DFT results

When trigonal SiO2(10-10)/Cr2O3(01-12) is calculated with r2SCAN+rVV10, the shortest distance across the interface is 1.66 Å.

When tetragonal Sr2PdAg3Sb4 (P-4m2) is calculated with r2SCAN+rVV10, the density is 7.24 g/cc.

We ran HSE06+SOC on p-type transport in zinc-blende cadmium monosulfide and found that its (S²σ/τ)_max at T = 300 K is 16 ×10¹⁰ W/(m K² s), its (S²σ/τ)_max at T = 600 K is 47 ×10¹⁰ W/(m K² s) and its (S²σ/τ)_max at T = 900 K is 83 ×10¹⁰ W/(m K² s).

We ran r2SCAN on orthorhombic Ni2C (Cmmm) and found that its total magnetic moment per atom is 0.0 μB per atom.

Experimentally, ScCo2 (Fd-3m) has a formation enthalpy of -97.49 kJ/mol, or -0.3368 eV/atom (powder, direct synthesis calorimetry). We ran PBEsol on hexagonal ScCo2 (P63/mmc) and found that its E_f is -0.4 eV/atom.

When a-Ge–Te–Se (34 at.% Ge, 24 at.% Te and 42 at.% Se) is calculated with r2SCAN+rVV10 (remark: a learned potential made the glass; this method failed its lab check; its conductivities tend to be low), the Allen–Feldman thermal conductivity κ_AF at T = 600 K is 0.142 W m-1 K-1.

We ran r2SCAN on trigonal Li2LaAgI6 (P-3m1) (remark: without LO-TO splitting) and found that its highest-frequency Γ mode without LO–TO splitting is 312 1/cm.

We ran r2SCAN on tetragonal SmPt2Ge2 (P4/nmm) and found that its density is 12.2 g/cc.

We ran LDA on orthorhombic NaHClF (Pmn21) and found that its mean atomic volume is 14 A^3/atom.

When monoclinic YGaO3 (C2/c) is calculated with HSE06, the ε_∞ is 3.42, the refractive index (RI) is 1.85, the optical anisotropy Δn is 0.061, the reflectance in the transparent region below the gap is 0.089 and the optical polarizability is 7.10 Å³ per formula unit.

When orthorhombic Cs2Na2HfTe4 (C222) is calculated with r2SCAN+D3(BJ), the calculated E_g is 2.4 eV.

We ran r2SCAN on Ca2RhF8 (C2/m) (remark: without LO-TO splitting) and found that its highest-frequency Γ mode without LO–TO splitting is 646 1/cm.

We ran r2SCAN on monoclinic ZrNb2N4 (C2/c) (spin-restricted) and found that its E_f is -1.4 eV/atom.

When trigonal MnBPO4(OH)2 (P3121) is calculated with r2SCAN+U, the formation energy relative to the convex hull is 0.0 meV per atom and the density is 3.03 g/cc.

We ran r2SCAN on tetragonal Rh2ZnIn (P4/mmm) and found that its density of states at the Fermi level is 0.32 per eV per atom.

We ran HSE06 on Zn 2p3/2 in chalcopyrite zinc silicon diphosphide (I-42d) and found that its E_B referred to the valence-band maximum (VBM) is 1018.19 eV.

We ran HSE06 on monoclinic RaGaH5 (P21) and found that its calculated E_g is 4.4 eV.

We ran r2SCAN with HSE06 band edges on the Li interstitial in α-PbO2-type germanium(IV) oxide (Pbcn) and found that its (1+/0) CTL above the VBM is 3.96 eV and its (1+/0) CTL below the CBM is 0.02 eV.

When La2MgPt3Ge4 (P-4m2) is calculated with r2SCAN, the electric field gradient V_zz at La is 5.38 ×10²¹ V/m², the electric field gradient asymmetry η at the lanthanum nucleus is 0.20, the unsigned quadrupole coupling constant (QCC) of La is 26.8 MHz, the highest La NQR frequency is 5.72 MHz, the electric field gradient V_zz at Mg is -0.68 ×10²¹ V/m² and the electric field gradient asymmetry η at the magnesium nucleus is 0.00.

When Cs3AuGe4 (Pmmn) (-1.5% uniaxial strain along [010]) is calculated with r2SCAN, the calculated minimum direct band gap is 1.200 eV.

We ran HSE06 on a random solid solution of CdxMn1−xSe (x = 0.5) (F-43m) and found that its calculated E_g is 2.2 eV.

When rhombohedral CrSnO2 (R-3m) is calculated with r2SCAN+U, the E_f is -1.8 eV/atom.

We ran r2SCAN on tetragonal CaIrGeSi2 (I4mm) and found that its avg. Bader charge (Ca) is 1.41 e, its avg. Bader charge (Ir) is -2.29 e, its avg. Bader charge (Ge) is -0.48 e and its avg. Bader charge (Si) is 0.68 e.

When Sn(100) in contact with B-type pentoxide-type Nb2O5(111) is calculated with r2SCAN+rVV10 with HSE06 band edges, the electron Schottky barrier is 0.62 eV.